Computed values

tetragonal Y3AgGa2 (P4/mmm) (at the lattice parameters of Sc3AgGa2) was studied in HSE06, where its lowest optical-branch frequency at the BZ center (negative for an imaginary mode) equals 98.63 cm-1.
Within MACE-MPA-0 (machine-learned potential), tetragonal LiCd2GaO4 (I-42m) is found to have a lowest optical-branch frequency at the BZ center (negative for an imaginary mode) of 99.93 cm-1.
cubic nickel disilicide (Fm-3m) ((110)-plane biaxial strain: +2.25%, cell clamped out of plane) was studied in r²SCAN, where its lowest optical-branch frequency at the BZ center (negative for an imaginary mode) equals 279.5 cm-1.
tetragonal Cs3RbS2 (P-4m2) (P = 0.5 GPa) was studied in PBEsol, where its lowest optical-branch frequency at the BZ center (negative for an imaginary mode) equals 40.21 cm-1, its direction-averaged optical dielectric constant equals 3.612, its static refractive index n(0) averaged over directions equals 1.901 and its birefringence (n_e − n_o) equals -0.001.
triclinic C2F6O3 (P-1) (P = 6 GPa) was studied in HSE06+D3(BJ), where its lowest optical-branch frequency at the BZ center (negative for an imaginary mode) equals 59.59 cm-1.
Within vdW-DF3-opt1, rhombohedral ScTlS2 (R-3m) is found to have a lowest optical-branch frequency at the BZ center (negative for an imaginary mode) of 56.43 cm-1.
rhombohedral ScSbNi2O6 (R3) ((11-20)-plane biaxial strain: -1.5%) was studied in SevenNet-l3i5 (machine-learned potential) (remark: not the ground state), where its lowest optical-branch frequency at the BZ center (negative for an imaginary mode) equals 157.4 cm-1.
Within HSE06, tetragonal RhPdAs (P4/nmm) is found to have a lowest optical-branch frequency at the BZ center (negative for an imaginary mode) of 57.37 cm-1.
Within HSE06, hexagonal MoNiRu (P-6m2) is found to have a lowest optical-branch frequency at the BZ center (negative for an imaginary mode) of -32.97 cm-1.
orthorhombic ScIrGa2 (Cmcm) was studied in HSE06, where its lowest optical-branch frequency at the BZ center (negative for an imaginary mode) equals 80.23 cm-1.
trigonal magnesium antimonide (P-3m1) (uniaxial strain ε = +1.5% along [0001]) was studied in PBEsol, where its lowest optical-branch frequency at the BZ center (negative for an imaginary mode) equals 74.52 cm-1, its mean κ_lat (T = 300 K) equals 1.574 W/mK, its phonon thermal conductivity perpendicular to the c-axis at room temperature equals 1.476 W/mK and its average κ_L at room temperature (isotopically pure) equals 1.581 W/mK. Experimentally, unstrained Mg3Sb2 (P-3m1) has a thermal conductivity of 1.4 W/(m K) (300 K) and a thermal conductivity of 1.55 W/(m K) (single crystal, in the basal plane, steady state below 300 K).
IrPSe (Pmn21) was studied in r²SCAN, where its lowest optical-branch frequency at the BZ center (negative for an imaginary mode) equals 121.5 cm-1, its mean κ_lat (T = 300 K) equals 48.27 W/mK and its average κ_L at room temperature (isotopically pure) equals 50.26 W/mK.